Calculated properties

In the lab, ScPt (Pm-3m) shows a formation enthalpy of -209.6 kJ/mol.
Q: What does HSEsol give for CsCl-type ScPt?
A: The E_form is -1.35 eV/atom.

Task: estimate the DFT (r2SCAN) result for orthorhombic HfIrPtCu [#47].
Answer: atomic volume 15.1 Å³/atom

Task: estimate the vdW-DF2 result for 2H-tantalum ditelluride.
Answer: lowest zone-center optical phonon frequency (negative if imaginary) 13.00 cm-1

Task: estimate the DFT (r2SCAN) result for cubic ZrCu₂Zn [#216].
Answer: reflectance at a wavelength of 450 nm 44 %, reflectance at a wavelength of 550 nm 38 %, reflectance at a wavelength of 633 nm 50 % and reflectance at a wavelength of 650 nm 51 %

Q: What does DFT (PBEsol) give for monoclinic Zn₂Ge₂P₃Sb [#5] (remark: doubtful)?
A: The electron effective mass m* is 0.09 m_0.

Task: estimate the DFT (r2SCAN) result for tetragonal La₂NiIr₄As₃ [#115].
Answer: modulus of elasticity in shear 71.7 GPa, E-modulus 189 GPa, Poisson's ratio (μ) 0.32, ρ 12.2 g/cm3, bulk modulus of elasticity 172 GPa and universal anisotropy index (5G_V/G_R + K_V/K_R − 6) 0.04

Q: What does hybrid DFT (HSE06) give for cubic Ho₃Cu₃Sb₄ [#220] (remark: 4f levels left out)?
A: The theoretical direct gap E_g^dir is 0.70 eV, the theoretical band gap including spin-orbit coupling is 0.52 eV and the theoretical smallest direct gap including spin–orbit coupling (SOC) is 0.62 eV.

Task: estimate the DD-RSH-CAM result for oxygen-site sulfur (S(O)) in triclinic Ca₄P₆O₁₉ [#2] (Wyckoff position 2i (0.18, 0.97, 0.44)).
Answer: (+2/+1) CTL above the VBM 2.76 eV, (+2/+1) CTL below the CBM 7.37 eV, (+1/0) CTL above the VBM 3.04 eV, (+1/0) CTL below the CBM 7.09 eV, (0/−2) CTL above the VBM 6.75 eV and (0/−2) CTL below the CBM 3.38 eV